{"formula": "BaZn2", "sg": "C2/m", "xc": "DFT-r2SCAN", "mass density [g/cm^3]": 5.57, "formation energy ΔEcp relative to the most competing phases [meV per atom]": 18, "E_coh per atom [eV atom⁻¹]": 1.87, "total DOS at the Fermi energy [per eV per atom]": 0.54}
{"formula": "copper alloyed with 0.42% zirconium and having 30 nm grains with Σ5(310) boundaries", "xc": "PBE activation and segregation energies in a Korhonen-type stress, solute and void model", "log₁₀ of the lifetime τ in hours": 6.26}
{"formula": "Ca10V6O25", "sg": "P-6", "xc": "DFT-r2SCAN", "mass density [g/cm^3]": 3.13, "formation energy ΔEcp relative to the most competing phases [meV per atom]": -11, "E_coh per atom [eV atom⁻¹]": 6.02}
{"formula": "Mg3ZnO4", "sg": "P4/mmm", "xc": "DFT-PBEsol", "K0 [GPa]": 167}
{"formula": "HfO2", "sg": "P-3m1", "case": "under +5.4% shear between [11-20] and [0001]", "xc": "DFT (LDA)", "calculated E_gap [eV]": 4.41, "experiment": "unstrained HfO2 (monoclinic, P21/c): band gap = 5.8 eV"}
{"formula": "SrRhSi3", "sg": "I4mm", "xc": "DFT-r2SCAN", "G [GPa]": 51, "E [GPa]": 132}
{"formula": "Li2Se2O5", "sg": "C2", "case": "temperature: 300", "xc": "Boltzmann equation in PET-MAD, on a structure that the potential relaxed and DFT didn't", "MLIP-BTE fraction of phonon thermal conductivity arising from intermode tunneling at room temperature [%]": 11, "relative weight of the four-phonon channel in the scattering of phonons that carry heat, from MLIP-based Boltzmann transport at room temperature [%]": 18, "Λ at κ_cum/κL = 0.5 (MLP-based phonon BTE, 300 K) [nm]": 15.3}
{"formula": "ordered W0.5Mo0.5B2", "sg": "P-6m2", "xc": "DFT-r2SCAN", "ΔHf [eV atom⁻¹]": -0.36}
{"formula": "CaHSeI", "sg": "Pmn2_1", "xc": "r2SCAN+rVV10", "magnetic moment per atom [μB per atom]": 0.00}
{"formula": "Tl3PbBr5", "sg": "I4/mcm", "xc": "DFT-PBE", "mass density [g/cm^3]": 6.09, "formation energy ΔEcp relative to the most competing phases [meV per atom]": 77, "E_coh per atom [eV atom⁻¹]": 2.59, "experiment": "Tl3PbBr5 (orthorhombic, P212121): density = 6.8 g/cm³"}
{"formula": "ordered In0.5Ga0.5N", "sg": "R-3m", "xc": "PBE+D3", "calculated E_gap [eV]": 0.50, "experiment": "In0.5Ga0.5N (alloy, wurtzite, P63mc): band gap = 1.75 eV (film, 295 K, optical absorption)"}
{"formula": "HfBeBi", "sg": "Cmcm", "xc": "r2SCAN+rVV10", "magnetic moment per atom [μB per atom]": 0.00}
{"formula": "tetragonal double perovskite Sr2GaSbO6", "xc": "a calculation of effective masses (r2SCAN on HSE06's structure, without spin-orbit coupling)", "average effective mass of holes [m₀]": 1.75, "electron density-of-states effective mass [m₀]": 0.30, "smallest principal value of the conduction-band effective mass tensor [m₀]": 0.28, "effective electron mass mn* in the direction of largest mass [m₀]": 0.32, "splitting between the lowest and next conduction bands at the conduction band minimum [eV]": 3.88, "density of states effective mass of holes mdh [m₀]": 6.94}
{"formula": "HfMnSi", "sg": "P-62m", "case": "double counting: fixed, kelvin: 600", "xc": "PBEsol+DMFT at 600 K with a fixed double counting", "DMFT magnetic-ion character of the band-edge states (lesser of the two edge values, 0 if there is no gap or a broad band defines it) [%]": 0.0}
{"formula": "Mg2Al2Se5", "sg": "C2", "xc": "r2SCAN+rVV10", "ΔHf [eV atom⁻¹]": -1.20}
{"formula": "half-Heusler LuPdSb", "xc": "DFT-PBEsol", "K0 [GPa]": 104}
{"formula": "CrB-type NbB", "case": "under +2.25% shear between [010] and [001]", "xc": "DFT-PBEsol", "bulk resistivity at room temperature [micro-ohm cm]": 9.0, "experiment": "unstrained NbB (rhombic, Cmcm): resistivity = 64.5 μΩ cm"}
{"formula": "Cs2Li2ZrTe4", "sg": "P4_2/mcm", "xc": "DFT-PBE", "average volume per atom [Å3/atom]": 39.4}
{"formula": "Sc2TiPdPt4", "sg": "P4/mmm", "xc": "DFT-PBE", "average volume per atom [Å3/atom]": 16.4}
{"formula": "TiNbMoRu", "sg": "F-43m", "xc": "DFT-r2SCAN", "K0 [GPa]": 222}
{"formula": "Lu4Nb2O11", "sg": "P2", "xc": "DFT-PBE", "mass density [g/cm^3]": 7.98, "formation energy ΔEcp relative to the most competing phases [meV per atom]": 97, "E_coh per atom [eV atom⁻¹]": 6.96}
{"formula": "ordered K0.5Na0.5I", "sg": "P4/mmm", "xc": "DFT-r2SCAN", "remark": "doubtful: it includes the strain energy of another functional's geometry", "E_mix (ref. NaI and KI, both Fm-3m) [meV per atom]": 33.84}
{"formula": "AcGaO", "sg": "P2_1/m", "xc": "DFT-r2SCAN", "mass density [g/cm^3]": 7.32, "formation energy ΔEcp relative to the most competing phases [meV per atom]": 45, "E_coh per atom [eV atom⁻¹]": 5.31, "total DOS at the Fermi energy [per eV per atom]": 0.23}
{"formula": "CaF2", "sg": "Fm-3m", "case": "+3% biaxial strain in the (001) plane", "xc": "DFT-PBEsol", "average volume per atom [Å3/atom]": 13.9, "experiment": "unstrained CaF2 (Fm-3m): volume = 13.50 Å³/atom (100 K, diffraction)"}
{"formula": "La4Te3", "sg": "I-43d", "xc": "a learned potential, quasi-harmonic to first order, on a structure that the potential relaxed and DFT didn't", "orientationally averaged coefficient of linear thermal expansion α at room temperature from a machine-learned interatomic potential [×10⁻⁶ K⁻¹]": 10.8, "mean αL (ML potential, 300–1000 K) [×10⁻⁶ K⁻¹]": 11.0, "Grüneisen γ (300 K, ML potential)": 1.68, "thermal pressure coefficient αK_T at room temperature (MLIP) [MPa/K]": 2.20, "linear thermal expansion coefficient along the a axis at room temperature from a machine-learning potential [×10⁻⁶ K⁻¹]": 10.8, "linear thermal expansion coefficient along the b axis at room temperature from a machine-learned potential [×10⁻⁶ K⁻¹]": 10.8}
{"formula": "α-MgH2", "sg": "P4_2/mnm", "xc": "DFT-PBEsol", "average volume per atom [Å3/atom]": 10.0, "experiment": "volume = 10.27 Å³/atom (diffraction)"}
{"formula": "KCo2Se2", "sg": "I4/mmm", "xc": "DFT-PBE", "largest site-resolved magnetic moment [Bohr magnetons]": 0.94, "magnetization [T]": 0.24, "magnitude of the spin polarization at the Fermi level [%]": 39, "energy of the lowest non-ferromagnetic order relative to the ferromagnetic state [meV per magnetic atom]": 8.7, "experiment": "ordered moment = 0.72 μB (single crystal, for Co, SQUID-VSM magnetisation)"}
{"formula": "PtCuAl", "sg": "P3m1", "xc": "EAM (force field)", "remark": "doubtful: it relaxed to a cell whose proportions differ from the given one's by over 8%", "lowest optical phonon frequency at Γ (imaginary shown as negative) [cm-1]": 79.58}
{"formula": "Na2AgTaO4", "sg": "P2/c", "xc": "DFT-r2SCAN", "average volume per atom [Å3/atom]": 12.7}
{"formula": "hcp Lu", "case": "+1% (0001) biaxial strain", "xc": "DFT-PBEsol", "average volume per atom [Å3/atom]": 27.9, "experiment": "unstrained Lu (P63/mmc): volume = 29.69 Å³/atom (diffraction)"}
{"formula": "SiC", "sg": "Cmc2_1", "case": "biaxially strained by +2% in the (11-20) plane", "xc": "DFT-PBEsol", "lattice parameter along the a axis [Å]": 3.061, "b [Å]": 5.441, "c [Å]": 10.28}
{"formula": "elpasolite K2NaInF6", "xc": "PET-OMAD-S (machine-learned potential)", "average volume per atom [Å3/atom]": 15.9}